Simulation summary

intermetallic HfMo2 (P6_3/mmc) / DFT (r2SCAN) / N(EF) 0.55 per eV per atom
SrAuSi3 (I4mm) / r²SCAN+rVV10 / longitudinal wave velocity vl 4.96 km/s / transverse sound velocity vt 2.74 km/s / Debye temperature 338 K [measured: Debye temperature = 410 K (BaNiSn3 type, polycrystal, calorimetric, specific heat)]
Ca5Mg19Si12 (calcium magnesium silicide) (P-62m) / DFT (r2SCAN) / Drude plasma energy ħΩ_p 0.96 eV / vF,rms 3.01 ×10⁵ m/s / ρλ 172 ×10⁻¹⁶ Ω m² / lowest plasma frequency ωp 0.70 eV / maximum Drude plasma frequency 1.35 eV / electrical resistivity times electron mean free path (ρ·λ) for transport along the best axis 89.2 ×10⁻¹⁶ Ω m²
K2CdGe (potassium cadmium germanide) (Cmcm), on the lattice of K2CdSn / r²SCAN0 / calculated smallest direct gap 1.470 eV
delta-HfN / DFT (r2SCAN) / average DOS within approximately ±0.2 eV of the Fermi level 0.298 states/eV per atom / mean Fermi speed 11.08 10⁵ m/s / GH 164.7 GPa / Young's modulus (Voigt–Reuss–Hill average) 414.0 GPa / elastic tensor component C11 615.3 GPa / elastic tensor component C12 117.7 GPa [measured: shear modulus = 174 GPa (rock salt), Young's modulus = 498 GPa (rock salt, orientation average from single-crystal elastic constants), C11 = 679 GPa (rock salt), C12 = 119 GPa (295 K, neutron scattering)]
YCl3 (yttrium chloride) (C2/m) / DFT (PBE) / lattice constant a 6.988 Å / length of lattice vector b 12.094 Å / lattice parameter c 7.195 Å / β 108.30 ° [measured: a = 6.92, b = 11.94, c = 6.44 Å (diffraction, on the paper's own axes)]
VNa2S2F (C2/m), at 4 GPa / DFT (PBEsol) / average DOS within approximately ±0.4 eV of the Fermi level 0.387 states/eV per atom / largest atomic spin magnetic moment 1.003 Bohr magnetons
NaAuO (sodium gold oxide) (I4/mmm) / DFT (r2SCAN) / energy above hull (E_hull) 3 meV per atom / cohesive energy 3.38 eV per atom / ρ_calc 7.75 g/cm^3 / ΔEf with SOC -0.929 eV per atom